Calculated properties

compound & space group & case & functional & result & lab value \\
\hline
spinel Cr$_2$FeS$_4$ & - & - & B3LYP & calculated least direct gap 2.43 eV & - \\
TaCuS$_3$(101) surface & #62 & Cu termination above S, from the bulk band edges & DFT-r2SCAN & surface electron affinity 4.72 eV & - \\
RbCd2F5 & Immm & - & DFT-r2SCAN & energy above hull 29 meV/atom; cohesive energy 3.51 eV/atom; density 5.57 g/cm³ & - \\
tetragonal Ba$_3$In$_2$O$_6$ (001)/tetragonal ZrO$_2$ (001) junction & - & - & r2SCAN+rVV10 & work of separation 1.19 J/m²; shortest distance across 1.89 Å; interface dipole -2.61 eV & - \\
CrLuF$_6$ & #225 & - & DFT-HSE06 & calculated band gap 6.06 eV & - \\
SnRh$_2$LaGe & #129 & - & DFT-r2SCAN & permittivity at 633 nm (ε1) -1.7; permittivity at 633 nm (ε2) 17 & - \\
Y3Fe5O12 & Ia-3d & - & DFT-PBEsol & isotropic shear modulus 68.6 GPa; isotropic Young's modulus 180 GPa; isotropic Poisson's ratio 0.312; elastic constant C11 252 GPa; elastic constant C12 114 GPa; elastic constant C13 114 GPa & shear modulus 78.1 GPa (garnet, 296 K, Hill average of single-crystal stiffnesses), Young's modulus 200 GPa (microwave ferrite substrate), Poisson's ratio 0.292 (garnet, 296 K, Hill average of single-crystal stiffnesses), C11 268 GPa (298 K, ultrasonic velocities), C12 107.7 GPa (single crystal) \\
Rh$_2$RuTa & #123 & 99Ru Mössbauer resonance & DFT-r2SCAN & isomer shift against Ru metal (Ru) -0.05 mm/s; quadrupole coupling (Ru) -0.15 mm/s; field gradient Vzz (Ru) -1.88 ×10²¹ V/m²; field gradient's asymmetry (Ru) 0.00 & - \\